{"formula": "Cu3Au-type SnNi3", "lab value": "SnNi3 (P63/mmc): band gap 0 eV (a metal, no gap)", "xc": "WC", "calculated electronic band gap [eV]": 0.0}
{"formula": "glassy SiZrHfAlON (11.3 at.% Si, 10.2 at.% Zr, 9.1 at.% Hf, 7.2 at.% Al, 43 at.% O and 19.3 at.% N)", "xc": "r2SCAN+rVV10", "remark": "a learned potential made the glass; this method failed its lab check; its conductivities tend to be low", "thermal conductivity (Allen-Feldman, 100 K) [W m-1 K-1]": 0.374, "thermal conductivity (Allen-Feldman, 150 K) [W m-1 K-1]": 0.538, "thermal conductivity (Allen-Feldman, 200 K) [W m-1 K-1]": 0.662, "thermal conductivity (Allen-Feldman, 250 K) [W m-1 K-1]": 0.755, "thermal conductivity (Allen-Feldman, 400 K) [W m-1 K-1]": 0.912, "thermal conductivity (Allen-Feldman, 500 K) [W m-1 K-1]": 0.965}
{"formula": "schafarzikite-type MgSb2O4", "case": "temperature: 300", "xc": "r2SCAN", "maximum directional lattice thermal conductivity at 300 K from the Boltzmann transport equation with r2SCAN [W m-1 K-1]": 6.43, "average lattice thermal conductivity κ_L at 300 K without isotope scattering (Boltzmann transport equation, r2SCAN) [W m-1 K-1]": 4.64, "relative weight of four-phonon processes in the scattering of heat-conducting phonons at 300 K (r2SCAN Boltzmann transport) [%]": 12.4, "phonon mean-free-path at a normalised accumulated thermal conductivity of 0.5 at 300 K (Peierls–Boltzmann equation, r²SCAN) [nm]": 31.0, "κ_ph,a (300 K, r2SCAN BTE) [W m-1 K-1]": 3.63, "lattice thermal cond. κ_latt ∥ b (T = 300 K, r2SCAN, Boltzmann eq.) [W m-1 K-1]": 3.63}
{"formula": "ScAlSi", "sg": "No. 63", "xc": "r2SCAN", "net magnetization [μ_B/atom]": 0.0}
{"formula": "Lu3SnC", "sg": "No. 221", "xc": "PBEsol+SOC", "room-temperature resistivity [μΩ-cm]": 26}
{"formula": "MoAlP", "sg": "No. 129", "xc": "r2SCAN", "net magnetization [μ_B/atom]": 0.0}
{"formula": "IrSiSe", "sg": "No. 14", "case": "(001) face, terminated by Se over Si", "xc": "r2SCAN", "electron work function [eV]": 4.7}
{"formula": "zircon-type yttrium arsenate", "sg": "No. 141", "xc": "r2SCAN", "As–O nearest-neighbor distance [Å]": 1.69, "Y–O nearest-neighbor distance [Å]": 2.30}